Calculated properties

compound  space group  system  theory  remark  volume [Å³ per atom]  experimental value
Cs₃Cd₂Br₅Cl₂  I4/mmm, tetragonal  -  r²SCAN+rVV10  -  34.9  -
MgMoO₄  P2₁/c, monoclinic  -  hybrid DFT (HSE06)  -  26.5  MgMoO4 (C2/m): volume = 13.23 Å³/atom (293 K, diffraction)
Ba2TlSbO6  Fm-3m  -3% biaxial strain in the (001) plane  DFT-PBEsol  -  14.4  -
YRhSn₂  Cmcm, orthorhombic  -  DFT (r2SCAN)  -  21.8  -
Sc₂Mo₂C₃  C2/m, monoclinic  -  DFT (r2SCAN)  -  13.0  -
LiZn₂V₃O₈  C2/c, monoclinic  -  r²SCAN+U  -  10.2  -
YZr₂Te₃  P6̄m2, hexagonal  -  r²SCAN+rVV10  -  25.6  -
Y₄Hf₃Ti₃O₁₈  Cm, monoclinic  -  MACE-MPA-0 (machine-learned potential)  -  13.3  -
V₁₂AuSi₃  Pmmm, orthorhombic  -  DFT (r2SCAN)  -  13.2  -
ZrTi₂WN₂  Amm2, orthorhombic  -  DFT (r2SCAN)  -  13.1  -
Ti₂PdS₆  P1̄, triclinic  -  rev-vdW-DF2  -  18.9  -
ScMnF₅  C2/c, monoclinic  -  DFT (r2SCAN)  -  14.1  -
A15 Cr₃Pt  -  at p = 3 GPa  r²SCAN+SOC  -  12.3  Cr3Pt (Pm-3n) at ambient pressure: volume = 13.03 Å³/atom (diffraction)
Ge3C4  R3m  -  DFT (r2SCAN)  -  11.9  -
CsKSbH  P3m1, trigonal  -  MACE-MPA-0 (machine-learned potential)  -  37.8  -
MgHfO₃  P4mm, tetragonal  -  rev-vdW-DF2  -  13.7  -
Pb₃STe₂  C2/m, monoclinic  -  hybrid DFT (HSE06)  -  31.7  -
HfCO₄  P1̄, triclinic  -  r²SCAN+rVV10  -  12.4  -
C₂H₄N₂Se₂  P2₁/c, monoclinic  at p = 0.5 GPa  rVV10  -  13.0  -
Rb₅AsS₄Cl₂  Amm2, orthorhombic  -  r²SCAN+rVV10  -  34.0  -
SrRu₂GeAs  I4mm, tetragonal  -  DFT (r2SCAN)  -  19.2  -
Mn2OsSi  F-43m  -  DFT (r2SCAN)  not the ground state; doubtful: the run may have ended in a false, metastable or unconverged electronic or spin state  13.4  -
TiTaNb  P3m1, trigonal  -  DFT-PBEsol  -  17.2  -
MgRuAl  Pmmm, orthorhombic  -  PET-OMat-S (machine-learned potential)  -  18.5  -
CsNa₂I₃  P3̄m1, trigonal  -  PBEsol0  -  39.2  -
Ni₃Be₂Si₄  Imm2, orthorhombic  -  DFT (r2SCAN)  -  12.2  -
TiPdGe  Pnma, orthorhombic  -0.5% strain applied along the [001] axis  MACE-MPA-0 (machine-learned potential)  -  15.7  unstrained TiPdGe (P-62m): volume = 15.52 Å³/atom (293 K, diffraction)
NbVMo₂  Imm2, orthorhombic  -  DFT (r2SCAN)  -  15.6  -
Zn₃InAlSe₆  R3, rhombohedral  -  DFT-PBEsol  -  24.2  -
InCrUO₆  P3̄1c, trigonal  -  r²SCAN+U  -  12.1  -
Sc₄NiCu₃  P4/mmm, tetragonal  -  PET-OMat-S (machine-learned potential)  -  16.8  -
RuCo₂CuAl₄  I4/mmm, tetragonal  +0.75% (001) biaxial strain  DFT-PBEsol  -  12.2  -